Calculated properties

With DFT-PBEsol, we obtain for Cs₂SrF₄ (I4/mmm) (-1% (001) biaxial strain) (remark: without LO-TO splitting) a top zone-centre optical mode of 385 cm-1. With DFT (r2SCAN), we obtain for SrPd6As2 (P4/mmm) a bulk elastic modulus of 79 GPa. With DFT (r2SCAN), we obtain for half-Heusler HfCoAs (remark: without LO-TO splitting) a top zone-centre optical mode of 248 cm-1. Calculations on YScIn (P63/mmc) with DFT (r2SCAN) yield a logarithmic volume derivative of the magnetic moment of 0.19 and a K of 61.4 GPa. Calculations on ordered Mg₀.₅Zn₀.₅S (P3m1) with DFT (r2SCAN) yield a vibrational free energy F_vib at T = 50 K of 42 meV/atom, a vibrational free energy F_vib at T = 100 K of 40 meV/atom, a vibrational free energy F_vib at T = 200 K of 25 meV/atom, a vibrational free energy F_vib at T = 298 K of 1 meV/atom, a vibrational free energy F_vib at T = 600 K of -113 meV/atom and a vibrational free energy F_vib at T = 1000 K of -322 meV/atom. With r2SCAN+rVV10, we obtain for amorphous Al76Zr24 oxynitride with 40% N (remark: a learned potential made the glass) an ε_∞ of 4.13 and a static dielectric constant κ of 13.5. Calculations on CuGaOS (P21/c) with HSE06 + SOC yield a Seebeck coefficient along the maximum-conductivity direction at zero doping and T = 900 K of -666 μV/K, a Seebeck coefficient S of the undoped material at 900 K along the axis of second-highest conductivity of -395 μV/K and a Seebeck coefficient α without doping (third most conductive axis, T = 900 K) of -471 μV/K. With DFT (r2SCAN), we obtain for BaSr₂Pt₉ (R-3m) a resistivity × MFP, worst axis of 40.0 ×10⁻¹⁶ Ω m². With DFT (r2SCAN), we obtain for W2MoSe4S2 (P3m1) (remark: signs depend on the cell's orientation) a frequency-doubling coefficient d33 of -6.27 pm/V, a frequency-doubling coefficient d22 of -6.18 pm/V and a frequency-doubling coefficient d31 of 1.98 pm/V. Calculations on 1T-zirconium(IV) telluride with PBEsol + SOC yield an a-axis resistivity at room temperature of 46 μΩ cm and a c-axis resistivity at room temperature of 120 μΩ cm. Calculations on TaNbVRu (F-43m) with DFT (r2SCAN) yield a 450 nm reflectance of 59 %, a 550 nm reflectance of 64 %, a 633 nm reflectance of 65 % and a 650 nm reflectance of 63 %. Calculations on C7H5IO (P21/c) with r2SCAN+rVV10 yield a n(I 5p) per atom summed over filled states of 4.9 and a DOS-weighted average of E − E_VBM over occupied I 5p states of -1.31 eV. With r2SCAN + SOC, we obtain for holes in CaTiTeO6 (P312) (remark: The holes are so heavy that they may hop rather than move in bands, which the calculation assumes) a S (600 K, doping 1e+18 cm⁻³) of 841 μV/K, a S (600 K, doping 1e+19 cm⁻³) of 642 μV/K, a S (600 K, doping 1e+20 cm⁻³) of 444 μV/K and a S (600 K, doping 1e+21 cm⁻³) of 245 μV/K. With r2SCAN+rVV10, we obtain for a MgSiAs₂ (110)/MgGeP₂ (110) junction a separation work of 1.81 J m-2, a shortest interatomic distance across the interface of 2.24 Å and an interfacial dipole shift of 0.02 eV. With DFT (r2SCAN), we obtain for La6N5 (C2/m) an E_f of -1.4 eV atom⁻¹. With DFT (r2SCAN), we obtain for CaMg₂Zn (Cmcm) a C44 of 17.9 GPa, a C55 of 44.9 GPa and a C66 of 33.6 GPa. Calculations on C₁₂H₂₀CuN₁₂Na₂O₁₈ (P-1) with r2SCAN+rVV10 yield a bulk elastic modulus of 32 GPa. Calculations on a neutral missing nickel atom (v_Ni) (site 1 of 2) in FeRhNi₆ (P-6m2) (supercell size: 24 atoms) with DFT-PBEsol yield an electronic DOS in a window of about ±0.4 eV centered on the Fermi energy of 1.181 states/eV per atom, a degree of spin polarisation around E_F of -49.73 %, a net spin magnetization integrated over the cell of 22.21 μB and a largest local spin magnetic moment μ_spin of 2.980 μB. With DFT (r2SCAN), we obtain for SrMoON2 (P1) a C11 of 276 GPa, a C12 of 86.8 GPa, a C13 of 68.6 GPa, a C22 of 230 GPa, a C23 of 60.3 GPa and a C33 of 232 GPa. Calculations on Te on Ga's site in Ga2TeS2 (Cc) (site 4a at 0 0.07 0, in the growth that favours it most) with r2SCAN+rVV10 with HSE06 band edges yield an E_f(q = +3, E_F = E_VBM) of 1.20 eV, an E_f(q = +1, E_F = E_VBM) of 1.24 eV, an E_f(q = 0, E_F = E_VBM) of 2.41 eV, an E_f(q = -1, E_F = E_VBM) of 3.70 eV and an E_f(q = -2, E_F = E_VBM) of 5.71 eV. Calculations on TaNb (Fd-3m) with DFT (r2SCAN) yield a volume of 18 Å3/atom. With DFT (r2SCAN), we obtain for ordered Hf₀.₅Zr₄.₅In (P4/mmm) a C11 of 134 GPa, a C12 of 81.9 GPa, a C13 of 76.8 GPa, a C33 of 143 GPa, a C44 of 68.0 GPa and a C66 of 73.3 GPa. Calculations on TlAg₆F₁₂ (R-3) with DFT (r2SCAN) yield a saturation magnetization of 0.12 T. Calculations on Ba2CrTaS6 (Fm-3m) with DFT (r2SCAN) yield a principal component of the electric field gradient at the barium site of 0.007 ×10²¹ V/m², a Ba quadrupolar asymmetry parameter η_Q of 0.00, a Ba quadrupolar coupling magnitude of 0.039 MHz, a highest NQR transition frequency for Ba of 0.020 MHz, a principal component of the electric field gradient at the chromium site of 0.165 ×10²¹ V/m² and a Cr quadrupolar asymmetry parameter η_Q of 0.00. Calculations on holes in the valence band of AsSe₂ (C2/m) with HSE06 + SOC yield a S (900 K, doping 1e+18 cm⁻³) of 577 μV/K, a S (900 K, doping 1e+19 cm⁻³) of 419 μV/K, a S (900 K, doping 1e+20 cm⁻³) of 229 μV/K and a S (900 K, doping 1e+21 cm⁻³) of 98 μV/K. Calculations on Cs3Rb2NpS6 (C2/m) with r2SCAN+rVV10 yield an average Bader volume of Cs of 39.6 Å^3, an average Bader volume of Rb of 28.2 Å^3, an average Bader volume of Np of 16.8 Å^3 and an average Bader volume of S of 35.0 Å^3. Calculations on BeF₂ (beryllium difluoride) (C2/c) with r2SCAN0 yield a volume of 12 Å3/atom. In the lab, BeF2 (P6222) shows a volume of 12.43 Å³/atom (diffraction). Calculations on Y₃Mg₃RhPd₂ (P-62m) with DFT (r2SCAN) yield a real part ε_1 of the complex permittivity for 633 nm light of -7.9 and an imaginary dielectric function ε_2(633 nm) of 12. With r2SCAN with HSE06 band edges, we obtain for a fluorine-on-sulfur substitution (F_S) in Y₂ZnS₄ (Pnma) (4c (0.07, 0.25, 0.74)) an emission FWHM at room temperature for hole capture in charge state -1 of 0.56 eV. Calculations on In3GaP3As (Cm) (on the lattice of In3GaP3Sb) with MACE-MPA-0 (machine-learned potential) yield a lowest Γ-point phonon frequency excluding acoustic modes (imaginary reported as negative) of 58.93 cm-1. With r2SCAN + SOC, we obtain for holes in BaCdP2O7 (P-1) (remark: The holes are so heavy that they may hop rather than move in bands, which the calculation assumes) a S (900 K, doping 1e+18 cm⁻³) of 837 μV/K, a S (900 K, doping 1e+19 cm⁻³) of 639 μV/K, a S (900 K, doping 1e+20 cm⁻³) of 441 μV/K and a S (900 K, doping 1e+21 cm⁻³) of 243 μV/K. With r2SCAN+U, we obtain for CaNiRuO₆ (C2) (T = 600 K) a median mean free path of heat carriers of 7.7 nm, a median v_g of heat-carrying phonons of 3.1 km s⁻¹ and a τ_median of heat-conducting phonons of 2.2 ps.